DFT results

compound, symmetry, system, experiment, functional, remark, result
Ga2Ni2Ba, Cmcm, "neutral B in an interstitial position, supercell of 30 atoms", -, r2SCAN+SOC, -, mean density of states in a window of roughly ±0.4 eV centred on EF 0.568 states/eV per atom
Cd2P3I, C2/c, -, -, HSE06+SOC, -, undoped Seebeck coefficient at 900 K -558 uV/K
InNi2La(101) surface, Pmma, a half-occupied layer of Ni termination above La, -, r²SCAN, -, electron work function 2.98 eV
Bi2RhCoTi2, Pm, -, -, r²SCAN, -, ΔEf -0.43 eV/atom
ε-indium sulphide, -, S interstitial, -, r2SCAN with HSE06 band edges, further charges may be stable, "ZPL of the conduction-band-to-defect transition (initial charge state +3) 0.78 eV; relaxation energy for electron capture in charge state +3 0.39 eV; PL band maximum ħω_max for radiative capture of a CBM electron in charge state +3 0.39 eV; PL FWHM (300 K, electron capture, initial charge +3) 0.35 eV"
antiperovskite tetracobalt nitride, -, (111) in-plane biaxial strain of +3%, "Co4N (Pm-3m): ordered moment = 1.43 μB (film, for Co, 300 K, XMCD)", PBEsol, -, mean density of states in a window of roughly ±0.2 eV centred on EF 1.338 states/eV per atom; spin polarisation near the Fermi level -78.61 %; largest local magnetic moment (spin contribution) 1.947 Bohr magnetons; ΔE vs. the undeformed cell 18.98 meV per atom; mean in-plane stress (negative in compression) 9.836 GPa
cubic HoTe(100)/trigonal TiS2(0001) stack, -, -, -, r2SCAN+rVV10 with HSE06 band edges, this method failed a lab check: a barrier's change between two metals on one substrate; 4f levels left out, electron Schottky barrier 0.23 eV; hole Schottky barrier 0.38 eV
BiMg2O2(PO4), Pnma, "Cl on O's site, site 8d at 0.0 0.5 0.83", -, HSE06, -, donor level (+/0) above Ev 4.23 eV; donor level (+/0) below Ec 0.85 eV; acceptor level (0/-) above Ev 4.68 eV; acceptor level (0/-) below Ec 0.40 eV